Calculated properties

Within DFT-PBE, cubic MgCu$_2$Sn (Fm$\bar{3}$m) is found to have a magnetic moment of 0.00 μB/atom.
monoclinic K$_3$AgAu$_2$Bi$_2$ (C2/m) was studied in r2SCAN+rVV10, where its bulk modulus equals 16 GPa.
A two-dimensional (2D) nanosheet of Bi$_3$N$_4$ was studied in PBE+D3(BJ), where its density of states within about 0.2 eV of the Fermi level equals 0.626 states/eV per atom.
cubic strontium (Fm$\bar{3}$m) was studied in r2SCAN+rVV10, where its calculated band gap equals 0.00 eV. In the lab, it shows a band gap of 0 eV (a metal, no gap).